r²SCAN+rVV10 gives stibnite Sb2S3 a vibrational entropy (50 K) of 26.5 J/(mol K), a vibrational entropy (100 K) of 67.0 J/(mol K), a vibrational entropy (200 K) of 132.5 J/(mol K), a vibrational entropy (298 K) of 177.5 J/(mol K), a vibrational entropy (600 K) of 261.5 J/(mol K) and a vibrational entropy (1000 K) of 324.5 J/(mol K). As measured, it has a standard entropy of 182 J/(mol K) (stibnite, 298 K).

r²SCAN+rVV10 gives a-Al16.5Y8.6Hf7.1Ti5.3O62.5 (remark: a learned potential made the glass) a vibrational entropy at 300 K of 2.06 k_B per atom and a zero-point energy of 77.0 meV/atom.

DFT (r2SCAN) predicts that Sc2Ge [P4/nmm] has an energy above hull of 57 meV/atom, a cohesive energy of 4.74 eV/atom, a states at Fermi level of 0.55 per eV per atom, an unenhanced Sommerfeld coefficient of 3.87 mJ/(mol K²) and a density of 4.36 g/cm³.

DFT (r2SCAN) predicts that tetragonal Zr8C4O [#115] has an isochoric heat capacity (50 K) of 44 J/(mol K), an isochoric heat capacity (100 K) of 129 J/(mol K), an isochoric heat capacity (200 K) of 224 J/(mol K), an isochoric heat capacity (298 K) of 266 J/(mol K), an isochoric heat capacity (600 K) of 307 J/(mol K) and an isochoric heat capacity (1000 K) of 318 J/(mol K).

DFT (r2SCAN) gives monoclinic Pt3Ag5 [#12] an energy above hull of 43 meV/atom, a cohesive energy of 3.94 eV/atom, a states at Fermi level of 0.56 per eV per atom, an unenhanced Sommerfeld coefficient of 10.48 mJ/(mol K²), a density of 14.27 g/cm³ and a formation energy with spin-orbit coupling of -0.013 eV/atom.

r²SCAN, harmonic, at constant volume gives orthorhombic MgHf3N [#63] a harmonic heat capacity at 298 K by r2SCAN of 110.5 J/(mol K).

DFT (r2SCAN) predicts that amorphous cobalt-silicon-phosphorus alloy (77 at.% Co, 13 at.% Si and 10 at.% P) (remark: a learned potential made the glass) has a vibrational entropy at 300 K of 3.27 k_B per atom and a zero-point energy of 41.8 meV/atom.

PET-OMAD-S (machine-learned potential) gives RbCl [R3m] a lowest optical phonon at the zone centre (negative if imaginary) of 58.25 cm⁻¹, a mean linear thermal expansion coefficient at 300 K of 36.59 10⁻⁶/K, a thermal expansion coefficient across the c axis at 300 K of 24.46 10⁻⁶/K, a thermal expansion coefficient along the c axis at 300 K of 60.85 10⁻⁶/K, a mean Grüneisen parameter at 300 K of 1.460 and a heat capacity at constant pressure at 300 K of 51.38 J/(mol K). In experiments on RbCl (Fm-3m), the linear thermal expansion coefficient is 36 10⁻⁶/K (300 K) and the linear thermal expansion coefficient is 36.1 10⁻⁶/K (300 K). In experiments on RbCl (NaCl type, Fm-3m), the linear thermal expansion coefficient is 36 10⁻⁶/K. In experiments on RbCl (rock salt, Fm-3m), the Grüneisen parameter is 1.609 (295 K). In experiments on RbCl (rock-salt, Fm-3m), the heat capacity is 51.21 J/(mol K) (298 K).

PBEsol+DMFT gives rhombohedral Mo [#166] an electronic heat capacity coefficient γ of 3.305 mJ/(mol K²). In the lab, Mo (Im-3m) shows a Sommerfeld coefficient of 1.83 mJ/(mol K²).

r²SCAN+rVV10 predicts that tetragonal Ba2SrBiN [#123] has an energy above hull of 62 meV/atom, a cohesive energy of 3.78 eV/atom, a states at Fermi level of 0.03 per eV per atom, an unenhanced Sommerfeld coefficient of 0.40 mJ/(mol K²), a density of 6.11 g/cm³ and a formation energy with spin-orbit coupling of -1.021 eV/atom.

DFT (r2SCAN) predicts that tetragonal LaNiCuIn2 [#129] has an energy above hull of 58 meV/atom, a cohesive energy of 3.83 eV/atom, a states at Fermi level of 0.68 per eV per atom, an unenhanced Sommerfeld coefficient of 8.05 mJ/(mol K²) and a density of 7.75 g/cm³.

a learned potential, harmonic, at constant volume, without any electrons' part, on a structure that the potential relaxed and DFT didn't gives monoclinic Cu2MgSiSe2S2 [#5] a harmonic heat capacity at 298 K by a learned potential of 177.6 J/(mol K).